First-principles data

Nd3Ni2Sn7 [#65] by DFT (r2SCAN) → formation energy from the elements -0.61 eV/atom
BaZrNbSe5 [#2] by DFT (r2SCAN) → formation energy from the elements -1.57 eV/atom
Nb3TaTiMo2 [R3m], 1 + 1 superlattice by PET-OMat-S (machine-learned potential) → formation energy from the elements -0.07 eV/atom
Mo2W5 [#166] by PET-OMAD-S (machine-learned potential) → formation energy from the elements 0.00 eV/atom
Na2TiV2Se6 [#2] by DFT (r2SCAN) → formation energy from the elements -1.20 eV/atom
C12H12N2Se2 [#2] by PET-MAD-S 1.6+D3(BJ) (machine-learned potential) → formation energy from the elements -0.01 eV/atom
TaW5Au2 [#115] by PET-OMAD-S (machine-learned potential) → formation energy from the elements 0.24 eV/atom
Li5AmO6 [#12] by DFT (r2SCAN) → formation energy from the elements -2.10 eV/atom
Sr3CaU2N6 [C2/m] by DFT (r2SCAN) → formation energy from the elements -1.41 eV/atom
ScPt4ZnGa2 [P4/mmm] by DFT (r2SCAN) → formation energy from the elements -0.81 eV/atom
Na2HfBr6 [#162] by r2SCAN+rVV10 → formation energy from the elements -1.69 eV/atom
Cu3AsSe4 [P-43m] by hybrid DFT (HSE06) (remark: doubtful: it includes the strain energy of another functional's geometry) → formation energy from the elements -0.21 eV/atom; vs observed: Cu3AsSe4 (I-42m): formation enthalpy = -150 kJ/mol (at 298 K, by electromotive force measurements)
Th2CuC2 [#139] by DFT (r2SCAN) → formation energy from the elements -0.38 eV/atom
Rb3Ce2HfSe6 [#12] by r2SCAN+rVV10 → formation energy from the elements -1.80 eV/atom
SrThF6 [Fm-3m] by PET-MAD-S 1.6 (machine-learned potential) → formation energy from the elements -4.32 eV/atom
TaZr2Si3C6 [#156] by MS2 → formation energy from the elements 0.06 eV/atom
BaSr2As2 [#164] by DFT (r2SCAN) → formation energy from the elements -1.35 eV/atom
Ag4NiTe4 [#2] by r2SCAN+rVV10 → formation energy from the elements -0.08 eV/atom
PdPb2 [I4/mcm] by vdW-DF2 → formation energy from the elements -0.16 eV/atom
Ag4Au4Al [#8] by PET-OMat-S (machine-learned potential) → formation energy from the elements -0.13 eV/atom
Hf2OF5 [#71] by WC → formation energy from the elements -3.69 eV/atom
InPS4 [#82] by DFT (r2SCAN) → formation energy from the elements -0.49 eV/atom
Ba2MnUTe5 [#36] by r2SCAN+rVV10 → formation energy from the elements -1.42 eV/atom
ordered YSc0.5Ga0.5N2 [#160] by PET-OMAD-S (machine-learned potential) → formation energy from the elements -1.43 eV/atom